DFT results

compound & symmetry & system & method & direction-averaged lattice thermal conductivity κ$_{L}$ at 300 K from dispersion-corrected r2SCAN [W/m-K] & smallest eigenvalue of the κ$_{L}$ tensor at 300 K (r2SCAN-BTE) [W/m-K] & lattice thermal conductivity anisotropy ratio κ$_{max}$/κ$_{min}$ at 300 K (BTE, r2SCAN) & average phonon linewidth-to-frequency ratio at 300 K from the Boltzmann transport equation with r2SCAN [%] & off-diagonal share of the lattice thermal conductivity at 300 K from r2SCAN Boltzmann transport [%] & observed \\
\hline
Hg1 Sn1 Te4 Tl2 & No. 121 & temperature: 300 & Boltzmann equation in r2SCAN+rVV10 & 0.30 & 0.24 & 1.82 & 7.89 & 22.52 & - \\
chalcopyrite CuInTe$_{2}$ & - & temperature: 300 & Boltzmann equation in r2SCAN+rVV10 & 8.13 & 8.01 & 1.02 & 1.42 & 1.80 & thermal conductivity 5.4 W/(m K) (300 K) \\